Q: What does DFT-r2SCAN give for ordered Mg4.5Hg0.5Al2Se8 in C2?
A: The formation energy is -1.2 eV/atom.

Q: What does DFT-r2SCAN give for the LuTi2N2 (105) surface in Immm?
A: The surface energy σ is 1.8 J m-2.

Task: estimate the r²SCAN with HSE06 band edges result for Mo_Zn in tetragonal Sr2ZnMoO6 (in the growth regime where the defect forms most readily) (remark: further charges may be stable).
Answer: ΔHf (EF = E_VBM + Eg/2) -5.46 eV

Q: What does DFT-r2SCAN give for LaLi2BiS4 in P2/m?
A: The hole effective mass (harmonic mean over directions) is 0.419 m_e.

Q: What does r²SCAN+U give for Cu2PdO4 in I41/a?
A: The formation energy is -0.5 eV/atom.

Task: estimate the HSE06 + spin-orbit coupling result for Ba2GaSnP in P21/m.
Answer: thermopower S (undoped, T = 300 K) 153 μV/K, thermopower S (undoped, T = 600 K) 85 μV/K and thermopower S (undoped, T = 900 K) 58 μV/K

Task: estimate the DFT-r2SCAN result for Sc3Ni4Ge2Si2 in Immm.
Answer: Sc 3d PDOS at EF (states/eV/Sc atom) 0.60, Ni 3d PDOS at EF (states/eV/Ni atom) 0.61, Ge 4s PDOS at EF (states/eV/Ge atom) 0.009, Ge 4p PDOS at EF (states/eV/Ge atom) 0.37 and Si 3p PDOS at EF (states/eV/Si atom) 0.29

Q: What does DFT-HSE06 give for SrTa4O11 in P6322 (P = 8 GPa)?
A: The a-axis length is 6.161 Å, the unit-cell edge length c is 12.22 Å, the crystal density is 8.163 g/cm3, the average nearest-neighbour interatomic distance is 1.993 Å, the shortest O nearest-neighbour distance is 1.941 Å and the d_max from O to its first coordination shell is 2.026 Å.
As measured, SrTa4O11 (P6322) at ambient pressure has a = 6.254, c = 12.332 Å (295 K, diffraction).

Task: estimate the r²SCAN+rVV10 result for La2Ni2I in P-6m2.
Answer: La 5d PDOS at EF (states/eV/La atom) 0.94, La 4f PDOS at EF (states/eV/La atom) 0.073, Ni 3d PDOS at EF (states/eV/Ni atom) 0.80 and I 5p PDOS at EF (states/eV/I atom) 0.049

Task: estimate the DFT-HSE06 result for Ta8NiB6 in Amm2 (middle pair) (remark: doubtful: it includes the strain energy of another functional's geometry).
Answer: pair interaction energy (negative = attractive) -0.597 eV

Q: What does DFT-PBEsol give for TaPd3Si5 in Imm2?
A: The volume is 16 A^3/atom.

Q: What does DFT-r2SCAN give for HfRu4Zn2Ge in P4/mmm?
A: The volume-normalized absorption cross section of a small nanosphere in water (400–700 nm) is 14 μm²/μm³ and the volume-normalized absorption cross section of a small nanosphere in water (700–1350 nm) is 7.3 μm²/μm³.